1. cadmoselite (cadmium selenide), 3 GPa: DFT-PBEsol lowest ω_opt(Γ) (< 0 if imaginary) 23.64 cm-1, isotropic average of the lattice thermal conductivity tensor at room temperature 3.957 W/(m·K), lattice thermal conductivity perpendicular to the c axis at room temperature 3.711 W/(m·K), c-axis κ_lat at room temperature 4.449 W/(m·K), lattice thermal conductivity (κxx + κyy + κzz)/3 at room temperature with one isotope per element 4.031 W/(m·K); vs measured: CdSe (P63mc) at ambient pressure: thermal conductivity = 0.063 W/(cm K), or 6.3 W/(m K) (300 K); CdSe (hexagonal, P63mc) at ambient pressure: thermal conductivity = 6.9 W/(m K) (single crystal, along c); CdSe (hexagonal, point group 6mm, P63mc) at ambient pressure: thermal conductivity = 6.2 W/(m K) (single crystal, in the basal plane, 293 K)
2. YCuZn in Imm2, No. 44: DFT (r2SCAN) formation energy -0.34 eV per atom
3. GdNb2Mo2H5 in I4/mmm, No. 139: DFT (r2SCAN) crystallographic density Dx 8.28 g cm⁻³, cohesive energy Ec 4.25 eV per atom, density of states at the Fermi level 0.40 per eV per atom
4. PbHgF6 in R-3, No. 148: r2SCAN+rVV10 crystallographic density Dx 7.09 g cm⁻³, cohesive energy Ec 3.07 eV per atom
5. ordered Ga0.5Al0.5P in P-4m2, No. 115, +1% isotropic strain within the (001) plane: DFT-PBEsol (remark: doubtful) mean in-plane normal stress in the tension-positive convention 1.137 GPa
6. NaCl-type scandium monoxide: DFT-PBE compression modulus 176 GPa
7. wurtzite ZnO in P63mc, at 20 GPa: DFT-PBE (remark: doubtful) εs 8.6; vs measured: ZnO (P63mc) at ambient pressure: static permittivity = 8.33
8. K2NbI4F2 in I4/mmm: r2SCAN+rVV10 net magnetic moment μ 0.00 μ_B/atom
9. cesium tin iodide in Cmmm, No. 65: DFT (r2SCAN) cell volume per atom 48.0 Å³ per atom; vs measured: CsSnI3 (Pnma): volume = 43.59 Å³/atom (300 K, diffraction)
10. LaAlO3 in P-6m2: DFT-PBEsol (remark: doubtful: the cell is unstable against strain in DFT) stiffness matrix element C11 186.0 GPa, stiffness matrix element C12 126.9 GPa, stiffness matrix element C13 41.55 GPa, stiffness matrix element C33 360.4 GPa, stiffness matrix element C44 -86.82 GPa
11. RbSn2F5 in Fmm2, No. 42: r2SCAN+rVV10 formation energy -2.62 eV per atom
12. NaInSe2 in R-3m, No. 166, 2 GPa: DFT-PBEsol cell volume per atom 22.8 Å³ per atom; vs measured: NaInSe2 (R-3m) at ambient pressure: volume = 23.79 Å³/atom (diffraction)
13. PbMnTeI2 in P3m1, No. 156: r2SCAN+rVV10, averaged at 300 K average effective mass of holes 0.91 m0
14. sulvanite-type Cu3TaSe4 in P-43m: DFT-PBE net magnetic moment μ 0.00 μ_B/atom
15. ruthenium dioxide in P42/mnm, No. 136: DFT (r2SCAN) cell volume per atom 10.4 Å³ per atom; vs measured: volume = 10.46 Å³/atom (diffraction)
16. ordered Sn0.5Ge0.5O2 in I41/a, No. 88: HSE06@PBE calculated min. direct gap 2.974 eV
17. LuZrRh2 in Fm-3m: DFT (r2SCAN) net magnetic moment μ 0.00 μ_B/atom
18. silver niobate in Pnma, No. 62: DFT (r2SCAN) lowest optic-mode frequency ω_opt,min -42 cm-1
19. Li2Lu2FeO5 in C2/m, No. 12: r2SCAN+U formation energy -2.88 eV per atom
20. ilmenite-type magnesium metagermanate in R-3, No. 148, 4 GPa: PET-OMAD-S (machine-learned potential) cell volume per atom 9.6 Å³ per atom; vs measured: MgGeO3 (R-3) at ambient pressure: volume = 9.67 Å³/atom (diffraction)
21. GeSb2S2Te2 in R3m, No. 160, two-dimensional crystal, 1 monolayer: r2SCAN+rVV10 cleavage energy Ecl 0.31 J m-2
22. KZn4P3 in R-3m, No. 166: DFT-PBE net magnetic moment μ 0.00 μ_B/atom
23. zinc-blende BP in F-43m: HSE06@PBE calculated E_gap 1.96 eV; vs measured: band gap = 2.0 eV (adamantine, 300 K)
24. LaAlSi2 in P-3m1, No. 164: DFT-PBE crystallographic density Dx 4.24 g cm⁻³, decomposition energy (negative if stable) -6 meV/atom, cohesive energy Ec 4.71 eV per atom, density of states at the Fermi level 0.31 per eV per atom
25. chalcopyrite silver aluminum telluride: r2SCAN+rVV10 calculated E_gap 1.71 eV; vs measured: band gap = 2.35 eV (chalcopyrite)
26. A15 V3Pt: DFT-PBEsol (remark: without LO-TO splitting) highest-frequency Γ mode without LO–TO splitting 299 cm-1
27. BaMg2P2 in P-3m1, No. 164, +2.4% isotropic strain within the (10-10) plane: GW (G0W0@LDA) calculated min. direct gap 2.251 eV
28. Mo3TiN4 in Pm-3m, No. 221: PET-OMat-S (machine-learned potential) cell volume per atom 10.0 Å³ per atom
29. ordered Ge0.25Si0.75 in P-4m2, No. 115: hybrid DFT (HSE06) calculated E_gap 0.92 eV
30. D022 TaPd3 in I4/mmm, No. 139: DFT-PBE density of states within about 0.2 eV of the Fermi energy 0.376 states/eV per atom, average Fermi velocity 5.154 10⁵ m/s
31. NaCu3Se2 in C2/m, No. 12: r2SCAN+rVV10 crystallographic density Dx 5.78 g cm⁻³, decomposition energy (negative if stable) 33 meV/atom, cohesive energy Ec 3.59 eV per atom
32. AlTiN2 in R-3m, No. 166: DFT (r2SCAN) cell volume per atom 8.9 Å³ per atom